According to HSE06, HgTe (space group P63/mmc) (at 0.5 GPa) (remark: doubtful: it relaxed to a cell whose proportions differ from the given one's by over 8%) has an atomic volume of 35.5 Å³ per atom. In experiments on HgTe (F-43m) at ambient pressure, the volume is 33.85 Å³/atom (diffraction).
At the PBEsol level, HgP2 (space group P63/mmc) shows a lowest zone-center optical phonon frequency (negative if imaginary) of 17.33 cm^-1.
At the r²SCAN level, K3Mg2ZnF9 (space group P-3m1) shows a zz component of the Mg electric-field-gradient tensor in its principal axis system of 0.023 ×10²¹ V/m², an asymmetry parameter of the electric field gradient at Mg of 0.00, a Mg quadrupolar coupling constant CQ (absolute value) of 0.112 MHz, a highest nuclear quadrupole resonance frequency of magnesium of 0.033 MHz, a zz component of the Zn electric-field-gradient tensor in its principal axis system of -0.132 ×10²¹ V/m² and an asymmetry parameter of the electric field gradient at Zn of 0.00.
According to r²SCAN+rVV10, CsZnPuTe3 (space group Cmcm) has a VB effective density of states at 300 K of 8.4e+18 cm⁻³, a ΔE to next VB (same spin) of 0.15 eV and an absolute VBM↑–VBM↓ separation of 0.66 eV.
According to PBEsol, MnAlSi (space group Pnma) has a K0 of 186 GPa.
According to r²SCAN, nickel digermanide(100) (space group Cmce) (terminated by half a plane of Ge, with Ni beneath) has a vertical relaxation of surface germanium (negative towards the centre of the slab) of -0.23 Å.
According to r²SCAN, BiMgO2F (space group P4mm) has an ε(0) of 20.4.
According to LDA+SOC, U2Hf (space group P6/mmm) has an E_form of 0.06 eV atom⁻¹.